Calculated properties

Task: estimate the HSE06 result for Lu2TiO5 (C2/m).
Answer: calculated smallest direct band-gap energy E$_{g}$,dir 4.52 eV

Task: estimate the HSE06 result for K$_{3}$TaF$_{8}$ (P6$_{3}$mc).
Answer: calculated smallest direct band-gap energy E$_{g}$,dir 6.14 eV, calculated E$_{g}$^SOC 6.08 eV, density 3.90 g cm⁻³ and formation energy with respect to competing phases -2 meV per atom

Task: estimate the r2SCAN+rVV10 result for PbBrCl (Pnma).
Answer: calculated smallest direct band-gap energy E$_{g}$,dir 4.03 eV

Task: estimate the HSE06 result for Ba3SbI3 (R3c).
Answer: calculated smallest direct band-gap energy E$_{g}$,dir 1.85 eV

Task: estimate the HSE06 result for RbSbF$_{6}$ (R$\bar{3}$).
Answer: calculated smallest direct band-gap energy E$_{g}$,dir 7.84 eV

Q: What does HSE06 give for Pb$_{2}$Bi$_{4}$Sb$_{2}$Te$_{11}$ (R$\bar{3}$m)?
A: The calculated smallest direct band-gap energy E$_{g}$,dir is 0.86 eV.

Q: What does r2SCAN give for ZnHfF6 (Fm-3m)?
A: The calculated smallest direct band-gap energy E$_{g}$,dir is 7.58 eV.

Q: What does HSE06 give for alpha-AgGaO2 (R-3m)?
A: The calculated smallest direct band-gap energy E$_{g}$,dir is 3.47 eV.
As measured, AgGaO2 (Pna21) has a band gap of 2.19 eV (powder).

Task: estimate the HSE06 result for LuHS (P$\bar{6}$m2).
Answer: calculated smallest direct band-gap energy E$_{g}$,dir 2.96 eV

Q: What does HSE06 give for CsBaF$_{3}$ (R$\bar{3}$)?
A: The calculated smallest direct band-gap energy E$_{g}$,dir is 7.69 eV.

Task: estimate the HSE06 result for NaScO2 (I41/amd).
Answer: calculated smallest direct band-gap energy E$_{g}$,dir 5.32 eV

Task: estimate the r2SCAN+D4 result for Hg$_{3}$O$_{2}$Cl (P$\bar{1}$).
Answer: calculated smallest direct band-gap energy E$_{g}$,dir 1.38 eV

Q: What does r2SCANh give for tetragonal LaOCl (P4/nmm)?
A: The calculated smallest direct band-gap energy E$_{g}$,dir is 5.48 eV, the density is 5.38 g cm⁻³ and the formation energy with respect to competing phases is -211 meV per atom.
In experiments on it, the density is 5.41 g/cm³.

Q: What does r2SCAN give for Mn5Fe2O4S4 (I-4m2)?
A: The calculated smallest direct band-gap energy E$_{g}$,dir is 0.57 eV.

Q: What does HSE06 give for CsHBr$_{2}$ (Pnma)?
A: The calculated smallest direct band-gap energy E$_{g}$,dir is 5.83 eV.

Task: estimate the HSE06 result for zinc-blende SrO.
Answer: calculated smallest direct band-gap energy E$_{g}$,dir 4.77 eV, density 3.97 g cm⁻³ and formation energy with respect to competing phases 171 meV per atom
When SrO (NaCl structure, Fm-3m) is measured, the smallest direct gap is 5.79 eV (2 K, at X). When SrO (cubic, Fm-3m) is measured, the density is 4.99 g/cm³ (single crystal, 300 K).